crystal; symmetry; method; remark; result; experiment
tetragonal Cd2MnO4; I41/amd; r²SCAN+U; -; cell volume per atom 13 Å^3/atom; -
orthorhombic Lu(SO4)(OH); Pnma; r2SCAN; -; "mass per unit volume 5.25 g/cm3; cohesion energy 5.21 eV per atom"; -
hexagonal Tm3Mg4Ag2; P-62m; PBE; -; "mass per unit volume 6.35 g/cm3; density of states at the Fermi energy 0.83 per eV per atom"; -
tetragonal IrRh; P4/mmm; PBEsol; -; cell volume per atom 14 Å^3/atom; -
tetragonal ZnSnN2; P-4m2; PET-OMat-S (machine-learned potential); -; "Hill shear modulus 68.20 GPa; Hill-averaged Young's modulus 174.8 GPa; C11 258.4 GPa; C12 49.16 GPa; C13 103.3 GPa; C33 173.6 GPa"; -
orthorhombic ThPdSn; Pnma; r2SCAN; -; formation energy from the elements -0.9 eV per atom; -
AgLaO2; P63/mmc; PBE; -; magnetic moment per atom 0.0 μ_B/atom; -
monoclinic BaTi(AsO4)2; C2/m; r²SCAN with independent particles and HSE06's gap, where absorption reaches 1 per μm; 0.46 eV above the gap; photon energy at which the absorption coefficient reaches 1 μm⁻¹ 4.81 eV; -
cubic InP; F-43m; GW (G₀W₀@PBE); -; computed smallest direct gap 1.199 eV; band gap 1.35 eV (300 K)
triclinic Ti(SCN)2Cl2; P-1; r²SCAN+rVV10; -; cell volume per atom 20 Å^3/atom; -
tetragonal Cs2Cu3CdSe4; P-4m2; r2SCAN; -; "mass per unit volume 5.70 g/cm3; E_hull (compound itself excluded from the hull) 34 meV/atom; cohesion energy 3.15 eV per atom; density of states at the Fermi energy 0.46 per eV per atom"; -
monoclinic RaBaBr4; P21/m; r²SCAN+rVV10; -; magnetic moment per atom 0.0 μ_B/atom; -
hexagonal NbC; P-6m2; PBEsol; -; cell volume per atom 11 Å^3/atom; NbC (Fm-3m): volume 11.16 Å³/atom (diffraction)
Th2As3Se; P4/nmm; r2SCAN; -; magnetic moment per atom 0.0 μ_B/atom; -
tetragonal BaBiO2Br; P4/nmm; r²SCAN+rVV10; -; cell volume per atom 21 Å^3/atom; -
beta-Sn; I41/amd; PBEsol; -; "product of resistivity and electron mean free path in the ab plane 7.764 10⁻¹⁶ Ω m²; c-axis resistivity–mean free path product 9.292 10⁻¹⁶ Ω m²"; -
tetragonal RuIrCuPt; P4mm; PBEsol; -; "C33 366.7 GPa; C44 156.2 GPa; intraband plasma frequency ω_p (isotropic average) 5.941 eV; free-carrier plasma energy in the ab plane 6.331 eV; Drude plasma frequency for light polarized along c 5.070 eV; direction-averaged ρλ 7.823 10⁻¹⁶ Ω m²"; -
hexagonal PrGaAl; P-6m2; r2SCAN; -; "mass per unit volume 5.57 g/cm3; E_hull (compound itself excluded from the hull) -7 meV/atom; density of states at the Fermi energy 0.44 per eV per atom"; -
tetragonal Ba2NbO2F4; I4/mmm; PBEsol; the magnetic order is undecided; magnetic moment per atom 0.1 μ_B/atom; -
cubic Tl2S; Fd-3m; HSE06; -; computed band gap 0.8 eV; Tl2S (R-3): band gap 1.0 eV (approximate)
orthorhombic Ca2LuRh2; Immm; PBE; -; magnetic moment per atom 0.0 μ_B/atom; -
NbRuPtCu; P4mm; PBEsol; -; "mass per unit volume 13.03 g/cm3; mean nearest-neighbour distance 2.637 angstrom; cell length a 3.204 angstrom; unit cell dimension c 5.620 angstrom; average distance from the Cu site to its 12 nearest neighbors 2.762 angstrom"; -
rhombohedral TlCd(NO2)3; R3; G₀W₀@r²SCAN (with r²SCAN's spin-orbit coupling added); -; "computed G0W0+SOC direct band gap 4.87 eV; computed G0W0+SOC direct–fundamental gap difference 0.02 eV"; -
tetragonal HfGeO4; I41/a; r2SCAN; without LO-TO splitting; highest Γ-point phonon frequency 800 1/cm; -